crystal	space group	theory	remark	result	measured
PdV3O9	C2/c	DFT (r2SCAN)	-	energy above hull 41 meV/atom; cohesive energy 5.42 eV/atom; density 3.35 g/cm³	-
AcOF	R-3m	DFT (r2SCAN)	-	energy above hull 0.0 meV/atom; cohesive energy 6.55 eV/atom; density 8.17 g/cm³; formation energy with spin-orbit coupling -4.128 eV/atom	AcOF (CaF2 type, Fm-3m): density = 8.28 g/cm³ (X-ray density from lattice constants, X-ray diffraction)
A-site-ordered perovskite CaCu3Mn4O12	-	DFT (r2SCAN)	-	energy above hull 0.0 meV/atom; cohesive energy 4.85 eV/atom; density 5.76 g/cm³	-
C13H16N2O6S	P1, triclinic	r²SCAN+rVV10	-	energy above hull 300 meV/atom; cohesive energy 4.68 eV/atom; density 1.59 g/cm³	-
LiTaO3	P4/mbm	DFT (r2SCAN)	-	energy above hull 104 meV/atom; cohesive energy 6.45 eV/atom; density 6.91 g/cm³; formation energy with spin-orbit coupling -2.839 eV/atom	LiTaO3 (R3c): density = 7450 kg/m³ (single crystal, trigonal 3m); LiTaO3 (rhombohedral, R3c): formation enthalpy = -1416 kJ/mol, or -2.935 eV/atom (powder, 298 K, oxide melt solution calorimetry with thermochemical cycle)
β-Cu2V2O7	C2/c	DFT (r2SCAN)	-	energy above hull 0.0 meV/atom; cohesive energy 5.25 eV/atom; density 3.87 g/cm³	density = 3.86 g/cm³ (β (ziesite), measured specific gravity, synthetic)
Tm2Cu2O5	Pna21	DFT (r2SCAN)	4f levels left out	energy above hull 29 meV/atom; density 8.03 g/cm³; net moment without 4f moments 0.00 μB per formula unit	-
SrRuF6	R-3m	DFT (r2SCAN)	-	energy above hull 0.0 meV/atom; cohesive energy 4.54 eV/atom; density 4.75 g/cm³	-
La5AuSe8	I-4, tetragonal	r²SCAN+rVV10	-	energy above hull 87 meV/atom; cohesive energy 5.36 eV/atom; density 6.88 g/cm³; formation energy with spin-orbit coupling -2.029 eV/atom	-
FrK4H5	C2/m, monoclinic	r²SCAN+rVV10	-	energy above hull 20 meV/atom; density 2.62 g/cm³; formation energy with spin-orbit coupling -0.274 eV/atom	-
AgNO3	P21212	DFT (r2SCAN)	-	energy above hull 26 meV/atom; cohesive energy 3.51 eV/atom; density 4.29 g/cm³	AgNO3 (Pbca): density = 4.352 g/cm³ (given as specific gravity)
NaIn2AlF6	Fm-3m	DFT (r2SCAN)	-	energy above hull 49 meV/atom; cohesive energy 4.34 eV/atom; density 4.57 g/cm³	-
Na8AmSi6O18	R-3m, rhombohedral	DFT (r2SCAN)	-	energy above hull 14 meV/atom; cohesive energy 5.41 eV/atom; density 3.53 g/cm³; formation energy with spin-orbit coupling -2.695 eV/atom	-
Rb2BrF	P4/nmm, tetragonal	r²SCAN+rVV10	-	energy above hull 30 meV/atom; cohesive energy 3.43 eV/atom; density 3.54 g/cm³	-
Ho3NTe3	P21/c, monoclinic	r²SCAN+rVV10	4f levels left out	energy above hull 3 meV/atom; density 7.71 g/cm³; formation energy with spin-orbit coupling -1.777 eV/atom	-
Ag2Ni2TeO6	C2/m, monoclinic	r²SCAN+U	-	energy above hull 19 meV/atom; density 6.73 g/cm³; formation energy with spin-orbit coupling -0.966 eV/atom	-
Mg3Fe4V6O24	P-1	r²SCAN+U	-	energy above hull 2 meV/atom; density 3.55 g/cm³	-
Cs3AgCr2O8	P-3m1, trigonal	DFT (r2SCAN)	-	energy above hull 9 meV/atom; cohesive energy 4.38 eV/atom; density 4.62 g/cm³	-
K2VO2F3	Pnma, orthorhombic	DFT (r2SCAN)	-	energy above hull 0.0 meV/atom; cohesive energy 4.75 eV/atom; density 3.10 g/cm³	-
NaTlCuI3	P21/m, monoclinic	r²SCAN+rVV10	-	energy above hull 33 meV/atom; cohesive energy 2.77 eV/atom; density 5.52 g/cm³; formation energy with spin-orbit coupling -0.732 eV/atom	-
Rb3AgNi2F9	C2/m, monoclinic	r²SCAN+U	-	energy above hull 8 meV/atom; density 4.98 g/cm³	-
CoCrPaO6	P-1, triclinic	r²SCAN+U	-	energy above hull 169 meV/atom; density 6.59 g/cm³; formation energy with spin-orbit coupling -2.417 eV/atom	-
antifluorite Na2O	-	DFT (r2SCAN)	-	energy above hull 0.0 meV/atom; cohesive energy 3.02 eV/atom; density 2.48 g/cm³	cohesive energy = 881 kJ/mol, or 3.04 eV per atom (atomization energy of the solid), density = 2.39 g/cm³ (fluorite, X-ray)
H3BO3	P32, trigonal	r²SCAN+rVV10	-	energy above hull 0.0 meV/atom; cohesive energy 4.76 eV/atom; density 1.68 g/cm³	H3BO3 (P-1): density = 1.5 g/cm³; H3BO3 (P-1): cohesive energy = 3057.5 kJ/mol, or 4.527 eV per atom (298 K, standard enthalpy of atomisation)
MgNi2(PO4)2	C2/c, monoclinic	r²SCAN+U	-	energy above hull 37 meV/atom; density 3.91 g/cm³	-
PbO	Pmn21	r²SCAN+rVV10	-	energy above hull 35 meV/atom; cohesive energy 4.21 eV/atom; density 9.86 g/cm³; formation energy with spin-orbit coupling -1.118 eV/atom	PbO (litharge (tetragonal), P4/nmm): density = 9.35 g/cm³; PbO (phase not stated): cohesive energy = 662 kJ/mol (heats of formation), formation enthalpy = -219 kJ/mol (298 K)
Ba2LaNbO6	I4/m, tetragonal	DFT (r2SCAN)	-	energy above hull 0.0 meV/atom; cohesive energy 6.44 eV/atom; density 6.19 g/cm³	-
LiAgNpCl6	P-31c	r²SCAN+rVV10	-	energy above hull 0.0 meV/atom; cohesive energy 3.81 eV/atom; density 4.27 g/cm³; formation energy with spin-orbit coupling -1.848 eV/atom	-
Tl4Np3PuTe8	R-3m, rhombohedral	r²SCAN+rVV10	-	energy above hull 0.0 meV/atom; cohesive energy 4.02 eV/atom; density 8.11 g/cm³; formation energy with spin-orbit coupling -0.942 eV/atom	-
Sc2OSe2	Ibam	DFT (r2SCAN)	-	energy above hull 118 meV/atom; cohesive energy 5.67 eV/atom; density 4.82 g/cm³	-
Na2CaNpBr8	P2/m, monoclinic	r²SCAN+rVV10	-	energy above hull 44 meV/atom; cohesive energy 3.58 eV/atom; density 4.15 g/cm³; formation energy with spin-orbit coupling -1.819 eV/atom	-
spinel CdAl2Se4	-	DFT (r2SCAN)	-	energy above hull 58 meV/atom; cohesive energy 3.54 eV/atom; density 4.99 g/cm³	density = 5.13 g/cm³ (spinel, high-pressure phase, made at 4.5 GPa and 400 C, X-ray density)